Crystal	Space group	System	Method	Remark	ω_max(Γ) [cm⁻¹]	lab value
Sc2Cr3O12	Ia-3d	-	r2SCAN meta-GGA	without LO-TO splitting	1038	-
Ag₂ZnGe	F4̄3m, No. 216	-	PET-OMat-S (machine-learned potential)	without LO-TO splitting	121	-
rock-salt LiCl	-	under biaxial strain of +3.6% in the (001) plane	DFT (PBEsol)	without LO-TO splitting	267	LiCl (Fm-3m): highest zone-centre phonon = 201 cm⁻¹ (film, far-infrared transmission)
GaAl2P2N	I-4m2	-	PET-OMat-S+D3(BJ) (machine-learned potential)	without LO-TO splitting	513	-
NiRuAl2	P4/mmm	-	PET-OMat-S (machine-learned potential)	without LO-TO splitting	379	-
InAlN2	R-3m	-	PET-OMAD-S (machine-learned potential)	without LO-TO splitting	618	-
rock-salt NbC	Fm3̄m, No. 225	+2.4% strain along the [110] axis, no transverse cell relaxation	MEAM (force field)	without LO-TO splitting	538	unstrained NbC (Fm-3m): zone-centre TO phonon = 17 THz, or 567 cm⁻¹ (zone-centre optical mode, TO and LO not distinguished)
TaNbC2	P4/mmm	-	PET-MAD-S 1.6 (machine-learned potential)	without LO-TO splitting	515	-
Zr₂RuB	P6₃/mmc, No. 194	-	DFT (PBEsol)	without LO-TO splitting	518	-
B2 ZnY	Pm-3m	-	r2SCAN meta-GGA	without LO-TO splitting	148	-
Li₂MoO₄	C2/c, No. 15	-	r2SCAN+rVV10	without LO-TO splitting	911	-
vacancy-ordered double perovskite Cs2SnCl6	Fm-3m	-0.5% biaxial strain in the (001) plane	DFT (PBEsol)	without LO-TO splitting	293	unstrained Cs2SnCl6 (vacancy-ordered double perovskite, Fm-3m): highest zone-centre phonon = 308 cm⁻¹ (powder, Raman spectroscopy)
rhombohedral Sb	R3̄m, No. 166	pressure: 2 GPa	PET-OMAD-S (machine-learned potential)	without LO-TO splitting	125	Sb (A7 (Sb-I), R-3m) at ambient pressure: highest zone-centre phonon = 149.8 cm⁻¹ (300 K, Raman spectroscopy)
Bi₂OS₂	P4/nmm, No. 129	-	r2SCAN+rVV10	without LO-TO splitting	483	-
NbCu₂Ir	P4/mmm, No. 123	-	DFT (PBEsol)	without LO-TO splitting	241	-
TaWMoP₃	P6̄, No. 174	-	DFT (PBEsol)	without LO-TO splitting	427	-
hexagonal close-packed Zr	-	-	DFT (PBEsol)	without LO-TO splitting	159	-
Cd₂ZnSSe₂	I4̄m2, No. 119	-	r2SCAN meta-GGA	without LO-TO splitting	272	-
TaSiC₂	P3m1, No. 156	-	DFT-LDA	without LO-TO splitting	739	-
AgGa2O4H	R-3m	-	r2SCAN+rVV10	without LO-TO splitting	1326	-
fluorite-type AuGa₂	-	under uniaxial strain of +1.2% in the [001] direction	DFT (PBEsol)	without LO-TO splitting	152	-
ordered PbS₀.₅Se₀.₅	R3̄m, No. 166	pressure: 0.5 GPa	MACE-MPA-0 (machine-learned potential)	without LO-TO splitting	182	-
OsAsP	Pmn2₁, No. 31	-	r2SCAN+rVV10	without LO-TO splitting	481	-
rhombohedral LaAlO₃	-	pressure: 6 GPa	DFT (PBEsol)	without LO-TO splitting	790	-